Values from experiment

When SnP2O7 (K6_1, Pa-3, 40 atoms per cell) is measured, the unit cell volume is 508 Å³.
Researchers measured K4H10C8O13 (C2, Z = 2, 135 K, diffraction) and found that its unit cell volume is 773 Å³.
Researchers measured CsMgCl3 (P63/mmc, 10 atoms per cell) and found that its unit cell volume is 283 Å³.
Researchers measured Mo6PbBr14 (Pn-3, 84 atoms per cell, diffraction) and found that its unit cell volume is 2460 Å³.
Researchers measured ErTl3 (ordered Cu3Au type, Pm-3m, 4 atoms per cell) and found that its unit cell volume is 101 Å³.
When Mg4As6Rh7 (Im-3m, Z = 2, diffraction) is measured, the unit cell volume is 525 Å³.
When YC2 (tetragonal, CaC2 type, I4/mmm, Z = 2) is measured, the unit cell volume is 83 Å³.
When Cu3PSe4 (Pmn21, Z = 2) is measured, the unit cell volume is 326 Å³.
When HfSiPt (Pnma, 12 atoms per cell, diffraction) is measured, the unit cell volume is 191 Å³.
When Pt3Pb (Pm-3m, 4 atoms per cell, diffraction) is measured, the unit cell volume is 67 Å³.
Researchers measured Zr4Pd2O (cubic eta-carbide type, Fd-3m, Z = 16, powder, 300 K, synchrotron XRD) and found that its unit cell volume is 1940 Å³.
When V2Zr (C15, Fd-3m, 24 atoms per cell) is measured, the unit cell volume is 412 Å³.
When SrCuF4 (I4/mcm, 24 atoms per cell, diffraction) is measured, the unit cell volume is 340 Å³.
Researchers measured LaBRh3 (Pm-3m, 5 atoms per cell, diffraction) and found that its unit cell volume is 77 Å³.
When HgS (P3121, Z = 3) is measured, the unit cell volume is 141 Å³.
Researchers measured C4H2CuN2S2 (P42/mmc, Z = 4, 100 K, diffraction) and found that its unit cell volume is 771 Å³.
When Gd3Ga5O12 (garnet, Ia-3d, 160 atoms per cell, 1173 K) is measured, the unit cell volume is 1940 Å³.
Researchers measured KYP4O12 (C2/c, Z = 4, 293 K, diffraction) and found that its unit cell volume is 934 Å³.
Researchers measured CsNbP2O8 (C2/m, 24 atoms per cell, diffraction) and found that its unit cell volume is 401 Å³.
When C9H6N12S4Zn4 (R3m, hexagonal axes, 105 atoms per cell, 298 K, diffraction) is measured, the unit cell volume is 1430 Å³.
Researchers measured PuCl3 (P63/m, 8 atoms per cell, diffraction) and found that its unit cell volume is 200 Å³.
When BaTe4O9 (C2/c, Z = 8, 293 K, diffraction) is measured, the unit cell volume is 1890 Å³.
When C7H8ClNO3 (P-1, Z = 2, 180 K, diffraction) is measured, the unit cell volume is 396 Å³.
When Er2Se3O9 (P-1, 28 atoms per cell, diffraction) is measured, the unit cell volume is 420 Å³.
Researchers measured H3C2Cl3 (Pnma, 32 atoms per cell, 220 K, diffraction) and found that its unit cell volume is 543 Å³.
Researchers measured SiO2 (β-quartz, P6422, 9 atoms per cell) and found that its unit cell volume is 118 Å³.
When C7H8N6O2S (P-1, 48 atoms per cell, 296 K, diffraction) is measured, the unit cell volume is 507 Å³.
When Li3SmBi2 (P-3m1, Z = 1, 200 K, diffraction) is measured, the unit cell volume is 137 Å³.
When Co2MnSi (L2_1 Heusler, Fm-3m, 16 atoms per cell) is measured, the unit cell volume is 181 Å³.
Researchers measured K2NaCuF6 (cubic elpasolite, Fm-3m, Z = 4) and found that its unit cell volume is 552 Å³.
Researchers measured CuGaTe2 (chalcopyrite, I-42d, 16 atoms per cell, 298 K) and found that its unit cell volume is 431 Å³.
Researchers measured FeCr2O4 (spinel, Fd-3m, 56 atoms per cell, X-ray powder diffraction) and found that its unit cell volume is 585 Å³.